Reported measurements

compound & method & cell volume \\
\hline
Cd2P2H10CCl2O11 (P-1, Z = 2, 120 K, diffraction) & experiment & 627.8 Å³, or 11.21 Å³ per atom \\
CaFe3P3O13 (P21/m, Z = 2, 293 K, diffraction) & experiment & 476.3 Å³, or 11.91 Å³ per atom \\
NaCu2O2 (orthorhombic, Pnma, 20 atoms per cell, 300 K, Pnma setting, diffraction) & experiment & 237.8 Å³, or 11.89 Å³ per atom \\
Ce2O3 (P-3m1, Z = 1) & experiment & 79.66 Å³, or 15.93 Å³ per atom \\
CaAl4 (BaAl4 type, I4/mmm, Z = 2) & experiment & 210.7 Å³, or 21.07 Å³ per atom \\
C5H3CuN2 (C2/c, 88 atoms per cell, 100 K, diffraction) & experiment & 1048 Å³, or 11.91 Å³ per atom \\
VRu (Pm-3m, Z = 1, diffraction) & experiment & 27 Å³, or 13.50 Å³ per atom \\
Ce2Te4Cl2O11 (P-1, 38 atoms per cell, 100 K, diffraction) & experiment & 693.2 Å³, or 18.24 Å³ per atom \\
Fe3C (Pnma, 16 atoms per cell, 320 K, diffraction) & experiment & 155.2 Å³, or 9.70 Å³ per atom \\
SnAs (NaCl-type, Fm-3m, 8 atoms per cell, X-ray powder diffraction) & experiment & 187.4 Å³, or 23.43 Å³ per atom \\
Sm3TiSb5 (P63/mcm, Z = 2, 295 K, diffraction) & experiment & 458.9 Å³, or 25.49 Å³ per atom \\
VPt (Pmma, 4 atoms per cell, X-ray powder diffraction) & experiment & 56.65 Å³, or 14.16 Å³ per atom \\
Na3InP2 (P21/c, Z = 8, diffraction) & experiment & 1063 Å³, or 22.15 Å³ per atom \\
NdVO4 (ZrSiO4 type, I41/amd, 24 atoms per cell) & experiment & 343.1 Å³, or 14.29 Å³ per atom \\
GaN5O14 (C2, Z = 2, 173 K, diffraction) & experiment & 511.2 Å³, or 12.78 Å³ per atom \\
Si2N2O (Cmc21, Z = 4, diffraction) & experiment & 235.3 Å³, or 11.76 Å³ per atom \\